Computed values

GdSi [Pnma]; r2SCAN meta-GGA; log moment slope with log volume 0.04; hydrostatic bulk modulus 88.7 GPa
C₃H₆O₂ [P2₁/c]; HSE06 hybrid DFT; calculated least direct gap 6.88 eV; calculated band gap with spin-orbit coupling 6.80 eV
Ba₄O₃ [R3̄m]; r2SCAN with the coupling to phonons; Sommerfeld coefficient γ in r2SCAN, with any correction for spin-orbit coupling 9.49 mJ/(mol K²)
FePd₃ [P3̄m1]; r2SCAN meta-GGA; formation energy -0.11 eV per atom [experiment: FePd3 (Pm-3m): formation enthalpy -63.99 kJ/mol (high-temperature direct synthesis calorimetry)]
C₂H₆N₁₀O₂ [P1̄]; r2SCAN-L (remark: doubtful); hole mass (harmonic mean over directions) 6.236 m_e
PtPdSi₄ [R3̄m], (112̄0) slab, film thickness 6.1 Å; DFT-LDA (remark: doubtful: it includes the strain energy of another functional's geometry); surface energy 1.37 J/m²
Mg₄SiGeO₈ [P3m1]; r2SCAN meta-GGA; lowest optical phonon at the zone centre (negative if imaginary) 141.8 cm⁻¹; mean electronic relative permittivity 2.841; long-wavelength refractive index (mean over directions) 1.686; birefringence (extraordinary less ordinary index) 0.044
CoAuGe₂ [R3̄m]; r2SCAN meta-GGA; shear modulus 31.1 GPa; Young's modulus 85.6 GPa; Poisson ratio 0.38; density 10.4 g/cm³; hydrostatic bulk modulus 109 GPa; universal anisotropy index 5.4
In₃AlN₂As₂ [Cm], (010) slab, film thickness 7.3 Å; HSE06 hybrid DFT; surface ionization energy 5.09 eV
C₆H₉ClCuN₂O₄ [P1̄]; r2SCAN+rVV10; bulk modulus 23 GPa
Ca₄Cu₃Ga [Pmm2]; r2SCAN meta-GGA; interband ε2 (0.5 eV) 91; interband ε2 (0.75 eV) 43; interband ε2 (1 eV) 22; interband ε2 (1.25 eV) 17; interband ε2 (1.5 eV) 14; interband ε2 (2 eV) 8.2
PdPt₂As [Cmcm]; r2SCAN meta-GGA; interband ε2 (3 eV) 14; interband ε2 (5 eV) 8.3
BaAuSnGe₂ [I4mm]; r2SCAN meta-GGA; electrons per atom (filled shells, Ba 5p) 6.0; band centre from the Fermi level (filled shells, Ba 5p) -14.04 eV; electrons per atom (filled shells, Au 5d) 9.6; band centre from the Fermi level (filled shells, Au 5d) -5.27 eV; electrons per atom (filled shells, Sn 5s) 1.5; band centre from the Fermi level (filled shells, Sn 5s) -7.57 eV
Th₄P₃S [R3̄m]; r2SCAN meta-GGA; colour CIELAB (L*) 57; colour CIELAB (a*) 25; colour CIELAB (b*) 10; colour CIELAB (C*) 26
Au₂CdSnS₄ [I4̄2m]; PBEsol+D3(BJ); lowest optical phonon at the zone centre (negative if imaginary) -38.61 cm⁻¹
Ga₄S₄SeTe [C2/m], at 6 GPa; HSE06 hybrid DFT; density of states within about 0.2 eV of the Fermi level 0.308 states/eV per atom
La₃NiInS₇ [P6₃]; r2SCAN meta-GGA; bulk modulus 56 GPa
FeCo₅ [P3̄m1]; r2SCAN meta-GGA; interband ε2 (3 eV) 19; interband ε2 (5 eV) 4.5
HfZrCu₂ [P1]; r2SCAN meta-GGA; density 9.71 g/cm³; energy above competing phases 21 meV/atom; cohesive energy 5.11 eV/atom; states at Fermi level 0.82 per eV per atom
La₅Cu₄AuAl₁₅ [I4mm]; r2SCAN meta-GGA; permittivity at 633 nm (ε1) -2.5; permittivity at 633 nm (ε2) 26
Lu₂Si₂O₇ [C2/m]; HSE06 hybrid DFT; calculated least direct gap 6.49 eV [experiment: optical gap 7.15 eV (10 K, exciton peak in synchrotron VUV luminescence excitation)]
Ba₃HfTi₂O₉ [P3̄m1], hole transport; r2SCAN+SOC; Seebeck coefficient at 300 K (doping 1e+18 per cm³) 745 μV/K; Seebeck coefficient at 300 K (doping 1e+19 per cm³) 547 μV/K; Seebeck coefficient at 300 K (doping 1e+20 per cm³) 350 μV/K; Seebeck coefficient at 300 K (doping 1e+21 per cm³) 164 μV/K
Na₂Mn(SO₄)₂ [C2/c], (111) slab, outermost layer Na, subsurface O, from the bulk band edges; HSE06 hybrid DFT; surface electron affinity 0.13 eV
NiMnO₂F₂ [P2/c], (010) slab, outermost layer 2 F, subsurface Ni, from the bulk band edges; HSE06 hybrid DFT; surface electron affinity 4.19 eV